| Formula | Symmetry | Case | Theory | Result | measured |
|---|---|---|---|---|---|
| tetragonal BiOCl | P4/nmm, No. 129 | isolated sheet, 2 layers | rSCAN | computed lowest direct bandgap 3.648 eV | bulk BiOCl (P4/nmm): smallest direct gap 3.5 eV (298 K, optical absorption) |
| rhombohedral B2Al5P7 | R3m, No. 160 | at 8 GPa | HSE06 | computed lowest direct bandgap 2.249 eV | - |
| CdHg3Mg4S2Se6 | Cm | -2% uniaxial strain along [010] | N12-SX | computed lowest direct bandgap 1.140 eV | - |
| monoclinic AlGaO3 | C2/c, No. 15 | -1.6% biaxial strain in the (001) plane | LAK | computed lowest direct bandgap 4.320 eV | AlGaO3 (alloy, R-3c): band gap 6.45 eV (film, XPS energy-loss onset) |
| cubic Bi12HfO20 | I23, No. 197 | - | r2SCAN | computed lowest direct bandgap 3.163 eV | - |
| tetragonal ZrGeO4 | I-4m2, No. 119 | - | GW (G₀W₀@PBE) | computed lowest direct bandgap 5.428 eV | - |
| AcAgOTe | P4/nmm | - | CAM-B3LYP | computed lowest direct bandgap 4.675 eV; VRH shear modulus G 29.94 GPa; VRH Young's modulus 77.06 GPa; elastic stiffness coefficient c11 121.5 GPa; elastic stiffness coefficient c12 37.42 GPa; elastic stiffness coefficient c13 41.06 GPa | - |
| Sr2AuP | Fm-3m | - | PBEsol+D3 | computed lowest direct bandgap 0.764 eV | - |
| K2NiF4-type Sr2SnO4 | I4/mmm, No. 139 | -3% uniaxial strain along [110] | HSE06 | computed lowest direct bandgap 4.998 eV; E_strained − E_unstrained 6.980 meV atom⁻¹; tension-positive uniaxial stress -5.118 GPa | unstrained Sr2SnO4 (Cmce): optical gap 4.6 eV (roughly, at an unstated temperature, by optical absorption) |
| orthorhombic SiS2 | Ibam | -2.25% uniaxial strain along [010], other dimensions held | HSE06+D3(BJ) | computed lowest direct bandgap 4.205 eV | - |
| cubic LiZrIrPb | F-43m, No. 216 | on the lattice of LiZrIrSn | mTASK | computed lowest direct bandgap 2.295 eV | - |
| tetragonal LiLaO2 | P4/nmm, No. 129 | on the lattice of LiYO2 | DD-PBE0 | computed lowest direct bandgap 2.844 eV | - |
| LiBa4Bi3O12 | Im-3m | -2% uniaxial strain along [111] | B3PW91 | computed lowest direct bandgap 2.394 eV | - |
| orthorhombic MgCdZnSe3 | Imm2, No. 44 | (010) surface plane, 6.2 Å film | r²SCAN+D3(BJ) | computed lowest direct bandgap 2.288 eV | - |
| Pb3ZnSe3Te | R3m | on the lattice of Pb3CdSe3Te | SCAN+rVV10 | computed lowest direct bandgap 0.722 eV | - |
| trigonal LaAgCdSb2 | P3m1, No. 156 | +1.5% shear strain between [11-20] and [1-100] | HSE06 | computed lowest direct bandgap 0.970 eV; E_strained − E_unstrained 0.670 meV atom⁻¹; τ_shear 0.499 GPa | - |
| cubic IrAsS | P2_13, No. 198 | on the lattice of IrSbS | HLE17 | computed lowest direct bandgap 1.553 eV | - |
| orthorhombic ScTaN2O | Pmc2_1, No. 26 | - | HISS+SOC | computed lowest direct bandgap 3.600 eV | - |
| tetragonal ordered Ba0.5Ca0.5ZrO3 | P4/mmm, No. 123 | on the lattice of BaCaTi2O6 | HSE06 | computed lowest direct bandgap 5.188 eV | - |
| monoclinic Ag2CdSiSSe3 | Cm, No. 8 | +2% biaxial strain in the (001) plane, other dimensions held | HSE12 | computed lowest direct bandgap 1.808 eV; E_strained − E_unstrained 6.968 meV atom⁻¹; average of the two in-plane principal stresses (tension taken as positive) 2.140 GPa | - |
| rhombohedral Mg2Pb3S3Se2 | R-3m, No. 166 | - | HSE06 | computed lowest direct bandgap 1.383 eV; directionally averaged hole effective mass (harmonic mean) 0.254 m0 | - |
| tetragonal Ti3Pt4Bi4 | I-42m, No. 121 | +2% biaxial strain in the (100) plane | LDA | computed lowest direct bandgap 0.713 eV | - |
| β-InSe | - | +1% uniaxial strain along [11-20] | HSE06+D3 | computed lowest direct bandgap 1.195 eV | InSe (P63/mmc): band gap 1.34 eV (as the energy of the lowest free exciton, at 17 K, by optical absorption, on a single crystal) |
| AlSc3O6 | R3 | - | HLE16 | computed lowest direct bandgap 4.391 eV | - |